{"compound": "Ti4MnSb2", "space_group": "I4/mcm", "method": "r²SCAN+DMFT at 600 K with a fixed double counting", "magnetic ions' share of the states at the poorer edge of the gap by DMFT, taken as 0 if there is no gap or a wide band sets it [%]": 0.00, "electronic heat capacity coefficient by DMFT [mJ/(mol K²)]": 24.22}
{"compound": "Ti4BeN2", "space_group": "Cmcm", "method": "PBEsol+DMFT at 600 K with a fixed double counting", "magnetic ions' share of the states at the poorer edge of the gap by DMFT, taken as 0 if there is no gap or a wide band sets it [%]": 0.00, "electronic heat capacity coefficient by DMFT [mJ/(mol K²)]": 7.42}
{"compound": "Ti4ZnN2", "space_group": "Cmcm", "method": "PBEsol+DMFT at 600 K with a fixed double counting", "magnetic ions' share of the states at the poorer edge of the gap by DMFT, taken as 0 if there is no gap or a wide band sets it [%]": 0.00, "electronic heat capacity coefficient by DMFT [mJ/(mol K²)]": 7}
{"compound": "Ti3Si", "space_group": "I-4", "system": "double counting: fixed, bands: pbesol, kelvin: 600", "method": "PBEsol+DMFT at 600 K with a fixed double counting", "magnetic ions' share of the states at the poorer edge of the gap by DMFT, taken as 0 if there is no gap or a wide band sets it [%]": 0.00, "electronic heat capacity coefficient by DMFT [mJ/(mol K²)]": 14.8}
{"compound": "NiBi3", "space_group": "Pnma", "method": "PBEsol+DMFT at 600 K with a fixed double counting", "magnetic ions' share of the states at the poorer edge of the gap by DMFT, taken as 0 if there is no gap or a wide band sets it [%]": 0.00, "electronic heat capacity coefficient by DMFT [mJ/(mol K²)]": 5.40, "measured": "Sommerfeld coefficient 11.08 mJ/(mol K²) (from the low-temperature heat capacity, on a polycrystal)"}
{"compound": "Ti3V", "space_group": "Fm-3m", "method": "PBEsol+DMFT at 600 K with a fixed double counting", "magnetic ions' share of the states at the poorer edge of the gap by DMFT, taken as 0 if there is no gap or a wide band sets it [%]": 0.00, "electronic heat capacity coefficient by DMFT [mJ/(mol K²)]": 35.68}
{"compound": "Ti4AlGe6Si", "space_group": "Pmm2", "system": "double counting: fixed, bands: pbesol, kelvin: 600", "method": "PBEsol+DMFT at 600 K with a fixed double counting", "magnetic ions' share of the states at the poorer edge of the gap by DMFT, taken as 0 if there is no gap or a wide band sets it [%]": 0.00, "electronic heat capacity coefficient by DMFT [mJ/(mol K²)]": 8.3}
{"compound": "TiGeSi", "space_group": "C2/c", "method": "r²SCAN+DMFT at 600 K with a fixed double counting", "magnetic ions' share of the states at the poorer edge of the gap by DMFT, taken as 0 if there is no gap or a wide band sets it [%]": 0.00, "electronic heat capacity coefficient by DMFT [mJ/(mol K²)]": 2.64}
{"compound": "Y2Th2Cr8Al5GeC6", "space_group": "Amm2", "system": "double counting: fixed, bands: pbesol, kelvin: 600", "method": "PBEsol+DMFT at 600 K with a fixed double counting", "magnetic ions' share of the states at the poorer edge of the gap by DMFT, taken as 0 if there is no gap or a wide band sets it [%]": 0.00, "electronic heat capacity coefficient by DMFT [mJ/(mol K²)]": 86}
{"compound": "Fe10AlB3", "space_group": "Fm-3m", "method": "PBEsol+DMFT at 600 K with a fixed double counting", "magnetic ions' share of the states at the poorer edge of the gap by DMFT, taken as 0 if there is no gap or a wide band sets it [%]": 0.00, "electronic heat capacity coefficient by DMFT [mJ/(mol K²)]": 293}
{"compound": "Zr2Ti2VMn5Ni2", "space_group": "Cm", "system": "double counting: fixed, bands: r2scan, kelvin: 600", "method": "r²SCAN+DMFT at 600 K with a fixed double counting", "magnetic ions' share of the states at the poorer edge of the gap by DMFT, taken as 0 if there is no gap or a wide band sets it [%]": 0.00, "electronic heat capacity coefficient by DMFT [mJ/(mol K²)]": 80}
{"compound": "Mg4Fe9Cu2Cd3Al10", "space_group": "Pmmm", "system": "double counting: fixed, bands: pbesol, kelvin: 600", "method": "PBEsol+DMFT at 600 K with a fixed double counting", "magnetic ions' share of the states at the poorer edge of the gap by DMFT, taken as 0 if there is no gap or a wide band sets it [%]": 0.00, "electronic heat capacity coefficient by DMFT [mJ/(mol K²)]": 176}
{"compound": "Sr3Ni8B8", "space_group": "P-1", "system": "double counting: fixed, bands: pbesol, kelvin: 600", "method": "PBEsol+DMFT at 600 K with a fixed double counting", "magnetic ions' share of the states at the poorer edge of the gap by DMFT, taken as 0 if there is no gap or a wide band sets it [%]": 0.00, "electronic heat capacity coefficient by DMFT [mJ/(mol K²)]": 17}
{"compound": "Sr2NiCu", "space_group": "P63/mmc", "method": "r²SCAN+DMFT at 600 K with a fixed double counting", "magnetic ions' share of the states at the poorer edge of the gap by DMFT, taken as 0 if there is no gap or a wide band sets it [%]": 0.00, "electronic heat capacity coefficient by DMFT [mJ/(mol K²)]": 8.12}
{"compound": "D019 Ti3In", "space_group": "P63/mmc", "method": "PBEsol+DMFT at 600 K with a fixed double counting", "magnetic ions' share of the states at the poorer edge of the gap by DMFT, taken as 0 if there is no gap or a wide band sets it [%]": 0.00, "electronic heat capacity coefficient by DMFT [mJ/(mol K²)]": 11.48}
{"compound": "shandite-type Ni3Sn2S2", "method": "PBEsol+DMFT at 600 K with a fixed double counting", "magnetic ions' share of the states at the poorer edge of the gap by DMFT, taken as 0 if there is no gap or a wide band sets it [%]": 0.00, "electronic heat capacity coefficient by DMFT [mJ/(mol K²)]": 8.26}
{"compound": "W3CrB3", "space_group": "Cmcm", "method": "r²SCAN+DMFT at 600 K with a fixed double counting", "magnetic ions' share of the states at the poorer edge of the gap by DMFT, taken as 0 if there is no gap or a wide band sets it [%]": 0.00, "electronic heat capacity coefficient by DMFT [mJ/(mol K²)]": 6.51}
{"compound": "Co4Ge5", "space_group": "Pnma", "method": "r²SCAN+DMFT at 600 K with a fixed double counting", "magnetic ions' share of the states at the poorer edge of the gap by DMFT, taken as 0 if there is no gap or a wide band sets it [%]": 0.00, "electronic heat capacity coefficient by DMFT [mJ/(mol K²)]": 17.1}
{"compound": "FeCoAs4", "space_group": "P2/m", "method": "r²SCAN+DMFT at 600 K with a fixed double counting", "magnetic ions' share of the states at the poorer edge of the gap by DMFT, taken as 0 if there is no gap or a wide band sets it [%]": 0.00, "electronic heat capacity coefficient by DMFT [mJ/(mol K²)]": 11.70}
{"compound": "CoNi", "space_group": "R-3m", "method": "PBEsol+DMFT at 600 K with a fixed double counting", "magnetic ions' share of the states at the poorer edge of the gap by DMFT, taken as 0 if there is no gap or a wide band sets it [%]": 0.00, "electronic heat capacity coefficient by DMFT [mJ/(mol K²)]": 32.2}
{"compound": "Co2HfO6", "space_group": "P-31m", "system": "double counting: following, bands: pbesol, kelvin: 600", "method": "PBEsol+DMFT at 600 K", "magnetic ions' share of the states at the poorer edge of the gap by DMFT, taken as 0 if there is no gap or a wide band sets it [%]": 0.00, "electronic heat capacity coefficient by DMFT [mJ/(mol K²)]": 85.5}
{"compound": "cubic SrRuO3", "space_group": "Pm-3m", "system": "double counting: following, bands: pbesol, kelvin: 600", "method": "PBEsol+DMFT at 600 K", "magnetic ions' share of the states at the poorer edge of the gap by DMFT, taken as 0 if there is no gap or a wide band sets it [%]": 0.00, "electronic heat capacity coefficient by DMFT [mJ/(mol K²)]": 39.0, "measured": "SrRuO3 (Pnma): Sommerfeld coefficient 33 mJ/(mol K²)"}
{"compound": "Ti4MoCo", "space_group": "Amm2", "system": "double counting: fixed, bands: pbesol, kelvin: 600", "method": "PBEsol+DMFT at 600 K with a fixed double counting", "magnetic ions' share of the states at the poorer edge of the gap by DMFT, taken as 0 if there is no gap or a wide band sets it [%]": 0.00, "electronic heat capacity coefficient by DMFT [mJ/(mol K²)]": 16.74}
{"compound": "SrRu2O4", "space_group": "I41/amd", "system": "double counting: following, bands: pbesol, kelvin: 600", "method": "PBEsol+DMFT at 600 K", "magnetic ions' share of the states at the poorer edge of the gap by DMFT, taken as 0 if there is no gap or a wide band sets it [%]": 0.00, "electronic heat capacity coefficient by DMFT [mJ/(mol K²)]": 23.1}
{"compound": "Ti4Ge3Si", "space_group": "P21/m", "method": "r²SCAN+DMFT at 600 K with a fixed double counting", "magnetic ions' share of the states at the poorer edge of the gap by DMFT, taken as 0 if there is no gap or a wide band sets it [%]": 0.00, "electronic heat capacity coefficient by DMFT [mJ/(mol K²)]": 4.72}
{"compound": "Ti2GeC MAX phase", "space_group": "P63/mmc", "method": "r²SCAN+DMFT at 600 K with a fixed double counting", "magnetic ions' share of the states at the poorer edge of the gap by DMFT, taken as 0 if there is no gap or a wide band sets it [%]": 0.00, "electronic heat capacity coefficient by DMFT [mJ/(mol K²)]": 4.76, "measured": "Sommerfeld coefficient 4.8 mJ/(mol K²) (at low temperatures, from the heat capacity)"}
{"compound": "ZrFe4Al8", "space_group": "I4/mmm", "system": "double counting: fixed, bands: r2scan, kelvin: 600", "method": "r²SCAN+DMFT at 600 K with a fixed double counting", "magnetic ions' share of the states at the poorer edge of the gap by DMFT, taken as 0 if there is no gap or a wide band sets it [%]": 0.00, "electronic heat capacity coefficient by DMFT [mJ/(mol K²)]": 133}
{"compound": "Zr4Co2In4Sn", "space_group": "P2/m", "method": "r²SCAN+DMFT at 600 K with a fixed double counting", "magnetic ions' share of the states at the poorer edge of the gap by DMFT, taken as 0 if there is no gap or a wide band sets it [%]": 0.00, "electronic heat capacity coefficient by DMFT [mJ/(mol K²)]": 12}
{"compound": "La12Co6Al", "space_group": "Im-3", "method": "r²SCAN+DMFT at 600 K with a fixed double counting", "magnetic ions' share of the states at the poorer edge of the gap by DMFT, taken as 0 if there is no gap or a wide band sets it [%]": 0.00, "electronic heat capacity coefficient by DMFT [mJ/(mol K²)]": 36.3}
{"compound": "Nb2V4InSn", "space_group": "Amm2", "method": "PBEsol+DMFT at 600 K with a fixed double counting", "magnetic ions' share of the states at the poorer edge of the gap by DMFT, taken as 0 if there is no gap or a wide band sets it [%]": 0.00, "electronic heat capacity coefficient by DMFT [mJ/(mol K²)]": 36.0}
{"compound": "Zr2Ti2C3", "space_group": "C2/m", "method": "PBEsol+DMFT at 600 K with a fixed double counting", "magnetic ions' share of the states at the poorer edge of the gap by DMFT, taken as 0 if there is no gap or a wide band sets it [%]": 0.00, "electronic heat capacity coefficient by DMFT [mJ/(mol K²)]": 7.42}
{"compound": "V5GaC2", "space_group": "Amm2", "system": "double counting: fixed, bands: r2scan, kelvin: 600", "method": "r²SCAN+DMFT at 600 K with a fixed double counting", "magnetic ions' share of the states at the poorer edge of the gap by DMFT, taken as 0 if there is no gap or a wide band sets it [%]": 0.00, "electronic heat capacity coefficient by DMFT [mJ/(mol K²)]": 19.92}